composition, source, unit cell volume [Å³]
"PtS (cooperite, P42/mmc, 4 atoms per cell)", lab-measured, 73.45
"CuH6C3N2Cl4O (P21/c, Z = 4, diffraction)", lab-measured, 910.9
"Li7Ge2 (Cmmm, Z = 4)", lab-measured, 565.1
"GdMn12 (I4/mmm, Z = 2, diffraction)", lab-measured, 355.7